| Crystal | Symmetry | System | Functional | Remark | Result | expt. |
|---|---|---|---|---|---|---|
| Ta2PdS6 | C2/m, #12 | sulfur-site phosphorus, Wyck. 4i, x/a = 0.01, y/b = 0, z/c = 0.24 | r²SCAN+rVV10 with HSE06 band edges | - | acceptor ionization energy (0/-1) 0.04 eV; charge-state transition level (0/-1) under the CBM 0.26 eV | - |
| C16 copper dialuminide | - | isolated Mg solute atom | DFT (r2SCAN) | it replaces Al; with a chemical potential of 0.0 eV for the replaced atom | enthalpy of dissolution of the solute from its elemental form 0.16 eV | - |
| Li2Nb4O11 | C2/m, #12 | holes | HSE06 + SOC | The holes are so heavy that they may hop rather than move in bands, which the calculation assumes | thermopower at 300 K for a doping level of 1e+18 cm⁻³ 760 μV K⁻¹; thermopower at 300 K for a doping level of 1e+19 cm⁻³ 562 μV K⁻¹; thermopower at 300 K for a doping level of 1e+20 cm⁻³ 364 μV K⁻¹; thermopower at 300 K for a doping level of 1e+21 cm⁻³ 170 μV K⁻¹ | - |
| ScPd6In8 | R-3, #148 | - | DFT (r2SCAN) | - | PDOS(E_F) of scandium 3d orbitals per eV per atom of Sc 0.37; PDOS(E_F) of palladium 4d orbitals per eV per atom of Pd 0.14; PDOS(E_F) of indium 5s orbitals per eV per atom of In 0.052; PDOS(E_F) of indium 5p orbitals per eV per atom of In 0.26 | - |
| tantalum pentoxide | C2/m, #12 | 3 GPa | DFT (LDA) | - | V/N 13.0 A^3/atom | Ta2O5 (Pmmm) at ambient pressure: volume 12.73 Å³/atom (diffraction) |
| HfTiW4 | F-43m, #216 | - | DFT (r2SCAN) | - | formation energy from the elements -0.06 eV per atom | - |
| α-Zn3P2 | P42/nmc | - | HSEsol | - | V/N 18.1 A^3/atom | volume 18.59 Å³/atom (diffraction) |
| Ag2CuTaS4 | Pmn21 | - | DFT (r2SCAN) | - | hull distance 30 meV atom⁻¹; cohesive energy (E_coh) 4.27 eV per atom; theoretical density 5.64 g/cm3; formation energy with SOC -0.591 eV per atom | - |
| YZrRu2 | P4/mmm, #123 | - | DFT (r2SCAN) | - | worst-axis ρ_0λ 13.2 ×10⁻¹⁶ Ω m² | - |
| CoPaO4 | P4/nbm, #125 | - | r²SCAN+U | - | hull distance 87 meV atom⁻¹; theoretical density 8.32 g/cm3; formation energy with SOC -2.745 eV per atom | - |
| Sc6BiP2Se3 | C2/m, #12 | - | DFT (r2SCAN) | - | 3p-projected electron count per P site in the occupied bands 4.1; P 3p-band center vs. E_F (occupied states) -3.60 eV; 4p-projected electron count per Se site in the occupied bands 4.8; Se 4p-band center vs. E_F (occupied states) -4.65 eV | - |
| Y2Ni15Ga2 | R-3m, #166 | - | DFT (r2SCAN) | - | PDOS(E_F) of yttrium 4d orbitals per eV per atom of Y 0.33; PDOS(E_F) of nickel 3d orbitals per eV per atom of Ni 0.89; PDOS(E_F) of gallium 4s orbitals per eV per atom of Ga 0.088; PDOS(E_F) of gallium 4p orbitals per eV per atom of Ga 0.29 | - |